{"formula": "orthorhombic Li2MnO2", "sg": "Immm, No. 71", "case": "j: 0.9, double counting: following, kelvin: 600", "xc": "PBEsol+DMFT at 600 K with J = 0.9 eV, paramagnetic", "paramagnetic DMFT band gap [eV]": 0.7, "largest dynamically screened local magnetic moment along a single axis in the paramagnetic phase (DMFT) [μB]": 4.7, "largest DMFT instantaneous local moment m_inst along the spin quantisation axis [μB]": 4.74}
{"formula": "LaNiO3", "sg": "R-3c", "case": "double counting: following, kelvin: 600", "expt.": "LaNiO3 (R-3c): band gap 0 eV (a metal, no gap)", "xc": "PBEsol+DMFT at 600 K, paramagnetic", "paramagnetic DMFT band gap [eV]": 0.8, "largest dynamically screened local magnetic moment along a single axis in the paramagnetic phase (DMFT) [μB]": 1.5, "largest DMFT instantaneous local moment m_inst along the spin quantisation axis [μB]": 1.71}
{"formula": "tetragonal Mn4Al3Si5", "sg": "P4mm, No. 99", "case": "double counting: fixed, kelvin: 600", "xc": "PBEsol+DMFT at 600 K with a fixed double counting, paramagnetic", "paramagnetic DMFT band gap [eV]": 0.0, "mass enhancement m*/m from DFT+DMFT": 1.6, "Sommerfeld coefficient γ per formula unit from DMFT [mJ/(mol K²)]": 26.6, "largest dynamically screened local magnetic moment along a single axis in the paramagnetic phase (DMFT) [μB]": 0.5, "largest DMFT instantaneous local moment m_inst along the spin quantisation axis [μB]": 1.83}
{"formula": "hexagonal ReCo2Pd2", "sg": "P63/mmc, No. 194", "case": "double counting: fixed, kelvin: 600", "xc": "PBEsol+DMFT at 600 K with a fixed double counting, paramagnetic", "paramagnetic DMFT band gap [eV]": 0.0, "mass enhancement m*/m from DFT+DMFT": 1.8, "Sommerfeld coefficient γ per formula unit from DMFT [mJ/(mol K²)]": 24.9, "largest dynamically screened local magnetic moment along a single axis in the paramagnetic phase (DMFT) [μB]": 0.7, "largest DMFT instantaneous local moment m_inst along the spin quantisation axis [μB]": 1.63}
{"formula": "hexagonal SrNi", "sg": "P63/mmc, No. 194", "case": "double counting: fixed, kelvin: 600", "xc": "PBEsol+DMFT at 600 K with a fixed double counting, paramagnetic", "paramagnetic DMFT band gap [eV]": 0.0, "mass enhancement m*/m from DFT+DMFT": 1.4, "Sommerfeld coefficient γ per formula unit from DMFT [mJ/(mol K²)]": 3.8, "largest dynamically screened local magnetic moment along a single axis in the paramagnetic phase (DMFT) [μB]": 0.2, "largest DMFT instantaneous local moment m_inst along the spin quantisation axis [μB]": 0.91}
{"formula": "monoclinic CuNi2O3", "sg": "C2/m, No. 12", "case": "double counting: following, kelvin: 600", "xc": "PBEsol+DMFT at 600 K, paramagnetic", "paramagnetic DMFT band gap [eV]": 3.2, "largest dynamically screened local magnetic moment along a single axis in the paramagnetic phase (DMFT) [μB]": 1.9, "largest DMFT instantaneous local moment m_inst along the spin quantisation axis [μB]": 1.91}
{"formula": "cubic MnCoIrGe", "sg": "F-43m, No. 216", "case": "double counting: fixed, kelvin: 600", "xc": "PBEsol+DMFT at 600 K with a fixed double counting, paramagnetic", "paramagnetic DMFT band gap [eV]": 0.0, "largest dynamically screened local magnetic moment along a single axis in the paramagnetic phase (DMFT) [μB]": 3.6, "largest DMFT instantaneous local moment m_inst along the spin quantisation axis [μB]": 3.74}
{"formula": "NiF3", "sg": "R-3", "case": "double counting: following, kelvin: 600", "xc": "PBEsol+DMFT at 600 K with no U on the anions, paramagnetic", "paramagnetic DMFT band gap [eV]": 1.2, "largest dynamically screened local magnetic moment along a single axis in the paramagnetic phase (DMFT) [μB]": 1.8, "largest DMFT instantaneous local moment m_inst along the spin quantisation axis [μB]": 1.84}
{"formula": "tetragonal KNi2TeS", "sg": "I4mm, No. 107", "case": "double counting: fixed, kelvin: 600", "xc": "PBEsol+DMFT at 600 K with a fixed double counting, paramagnetic", "paramagnetic DMFT band gap [eV]": 0.0, "mass enhancement m*/m from DFT+DMFT": 1.9, "Sommerfeld coefficient γ per formula unit from DMFT [mJ/(mol K²)]": 28.0, "largest dynamically screened local magnetic moment along a single axis in the paramagnetic phase (DMFT) [μB]": 0.3, "largest DMFT instantaneous local moment m_inst along the spin quantisation axis [μB]": 1.04}
{"formula": "cubic Sr2TiVO6", "sg": "Fm-3m, No. 225", "case": "double counting: following, kelvin: 600", "xc": "PBEsol+DMFT at 600 K, paramagnetic", "paramagnetic DMFT band gap [eV]": 0.0, "largest dynamically screened local magnetic moment along a single axis in the paramagnetic phase (DMFT) [μB]": 0.9, "largest DMFT instantaneous local moment m_inst along the spin quantisation axis [μB]": 1.55}
{"formula": "orthorhombic Ba2GeTcO6", "sg": "Cmmm, No. 65", "case": "double counting: following, kelvin: 600", "xc": "PBEsol+DMFT at 600 K, paramagnetic", "paramagnetic DMFT band gap [eV]": 0.9, "largest dynamically screened local magnetic moment along a single axis in the paramagnetic phase (DMFT) [μB]": 2.6, "largest DMFT instantaneous local moment m_inst along the spin quantisation axis [μB]": 2.81}
{"formula": "Rb7Ni2F11", "sg": "I4/mmm", "case": "double counting: following, kelvin: 600", "xc": "PBEsol+DMFT at 600 K, paramagnetic", "paramagnetic DMFT band gap [eV]": 7.4, "largest dynamically screened local magnetic moment along a single axis in the paramagnetic phase (DMFT) [μB]": 1.9, "largest DMFT instantaneous local moment m_inst along the spin quantisation axis [μB]": 1.95}
{"formula": "cubic LuCo4Cd", "sg": "F-43m, No. 216", "case": "double counting: fixed, kelvin: 600", "xc": "PBEsol+DMFT at 600 K with a fixed double counting, paramagnetic", "paramagnetic DMFT band gap [eV]": 0.0, "mass enhancement m*/m from DFT+DMFT": 2.2, "Sommerfeld coefficient γ per formula unit from DMFT [mJ/(mol K²)]": 83.7, "largest dynamically screened local magnetic moment along a single axis in the paramagnetic phase (DMFT) [μB]": 0.7, "largest DMFT instantaneous local moment m_inst along the spin quantisation axis [μB]": 1.55}
{"formula": "cubic Mn5Co3Sb4", "sg": "P-43m, No. 215", "case": "double counting: fixed, kelvin: 600", "xc": "PBEsol+DMFT at 600 K with a fixed double counting, paramagnetic", "paramagnetic DMFT band gap [eV]": 0.0, "largest dynamically screened local magnetic moment along a single axis in the paramagnetic phase (DMFT) [μB]": 3.6, "largest DMFT instantaneous local moment m_inst along the spin quantisation axis [μB]": 3.78}
{"formula": "CdI2-type vanadium ditelluride", "case": "double counting: fixed, kelvin: 600", "xc": "PBEsol+DMFT at 600 K with a fixed double counting, paramagnetic", "paramagnetic DMFT band gap [eV]": 0.0, "mass enhancement m*/m from DFT+DMFT": 1.8, "Sommerfeld coefficient γ per formula unit from DMFT [mJ/(mol K²)]": 13.1, "largest dynamically screened local magnetic moment along a single axis in the paramagnetic phase (DMFT) [μB]": 0.8, "largest DMFT instantaneous local moment m_inst along the spin quantisation axis [μB]": 2.08}
{"formula": "monoclinic NiTi4S8", "sg": "C2/m, No. 12", "case": "double counting: fixed, kelvin: 600", "xc": "PBEsol+DMFT at 600 K with a fixed double counting, paramagnetic", "paramagnetic DMFT band gap [eV]": 0.0, "mass enhancement m*/m from DFT+DMFT": 1.5, "Sommerfeld coefficient γ per formula unit from DMFT [mJ/(mol K²)]": 11.4, "largest dynamically screened local magnetic moment along a single axis in the paramagnetic phase (DMFT) [μB]": 0.4, "largest DMFT instantaneous local moment m_inst along the spin quantisation axis [μB]": 1.49}
{"formula": "trigonal Co9Ni7H4", "sg": "P-3m1, No. 164", "xc": "PBEsol+DMFT at 600 K with a fixed double counting, paramagnetic", "paramagnetic DMFT band gap [eV]": 0.0, "mass enhancement m*/m from DFT+DMFT": 2.0, "Sommerfeld coefficient γ per formula unit from DMFT [mJ/(mol K²)]": 145.1, "largest DMFT instantaneous local moment m_inst along the spin quantisation axis [μB]": 1.65, "largest dynamically screened local magnetic moment along a single axis in the paramagnetic phase (DMFT) [μB]": 0.8}
{"formula": "orthorhombic calcium ferrate(IV)", "case": "double counting: following, kelvin: 600", "xc": "PBEsol+DMFT at 600 K, paramagnetic", "paramagnetic DMFT band gap [eV]": 0.0, "largest dynamically screened local magnetic moment along a single axis in the paramagnetic phase (DMFT) [μB]": 3.7, "largest DMFT instantaneous local moment m_inst along the spin quantisation axis [μB]": 3.91}
{"formula": "hexagonal Lu2Ni12P7", "sg": "P-6, No. 174", "xc": "PBEsol+DMFT at 600 K with a fixed double counting, paramagnetic", "paramagnetic DMFT band gap [eV]": 0.0, "mass enhancement m*/m from DFT+DMFT": 1.3, "Sommerfeld coefficient γ per formula unit from DMFT [mJ/(mol K²)]": 28.7, "largest DMFT instantaneous local moment m_inst along the spin quantisation axis [μB]": 1.01, "largest dynamically screened local magnetic moment along a single axis in the paramagnetic phase (DMFT) [μB]": 0.1}
{"formula": "tetragonal strontium copper oxychloride", "sg": "I4/mmm, No. 139", "case": "double counting: fixed, kelvin: 600", "expt.": "Sr2CuO2Cl2 (I4/mmm): optical gap 2.0 eV (roughly, at the peak of the charge-transfer exciton, at an unstated temperature, from the optical absorption spectrum)", "xc": "PBEsol+DMFT at 600 K with a fixed double counting, paramagnetic", "paramagnetic DMFT band gap [eV]": 0.0, "mass enhancement m*/m from DFT+DMFT": 2.7, "Sommerfeld coefficient γ per formula unit from DMFT [mJ/(mol K²)]": 6.0, "largest dynamically screened local magnetic moment along a single axis in the paramagnetic phase (DMFT) [μB]": 0.3, "largest DMFT instantaneous local moment m_inst along the spin quantisation axis [μB]": 0.80}
{"formula": "γ2-Mn5Al8", "sg": "R3m", "case": "double counting: fixed, kelvin: 600", "xc": "PBEsol+DMFT at 600 K with a fixed double counting, paramagnetic", "paramagnetic DMFT band gap [eV]": 0.0, "largest dynamically screened local magnetic moment along a single axis in the paramagnetic phase (DMFT) [μB]": 2.8, "largest DMFT instantaneous local moment m_inst along the spin quantisation axis [μB]": 3.11}
{"formula": "hexagonal cobalt(II) telluride", "sg": "P63/mmc, No. 194", "case": "j: 0.2, double counting: fixed, kelvin: 600", "xc": "PBEsol+DMFT at 600 K with J = 0.2 eV and a fixed double counting, paramagnetic", "paramagnetic DMFT band gap [eV]": 0.0, "mass enhancement m*/m from DFT+DMFT": 1.5, "Sommerfeld coefficient γ per formula unit from DMFT [mJ/(mol K²)]": 6.3, "largest dynamically screened local magnetic moment along a single axis in the paramagnetic phase (DMFT) [μB]": 0.2, "largest DMFT instantaneous local moment m_inst along the spin quantisation axis [μB]": 1.29}
{"formula": "tetragonal Fe4NiAl8", "sg": "I4/mmm, No. 139", "case": "double counting: fixed, kelvin: 600", "xc": "PBEsol+DMFT at 600 K with a fixed double counting, paramagnetic", "paramagnetic DMFT band gap [eV]": 0.0, "mass enhancement m*/m from DFT+DMFT": 1.2, "Sommerfeld coefficient γ per formula unit from DMFT [mJ/(mol K²)]": 5.8, "largest dynamically screened local magnetic moment along a single axis in the paramagnetic phase (DMFT) [μB]": 0.1, "largest DMFT instantaneous local moment m_inst along the spin quantisation axis [μB]": 1.60}
{"formula": "hexagonal La2Co2I", "sg": "P63/mmc, No. 194", "case": "double counting: fixed, kelvin: 600", "xc": "PBEsol+DMFT at 600 K with a fixed double counting, paramagnetic", "paramagnetic DMFT band gap [eV]": 0.0, "mass enhancement m*/m from DFT+DMFT": 1.3, "Sommerfeld coefficient γ per formula unit from DMFT [mJ/(mol K²)]": 13.7, "largest dynamically screened local magnetic moment along a single axis in the paramagnetic phase (DMFT) [μB]": 0.4, "largest DMFT instantaneous local moment m_inst along the spin quantisation axis [μB]": 1.50}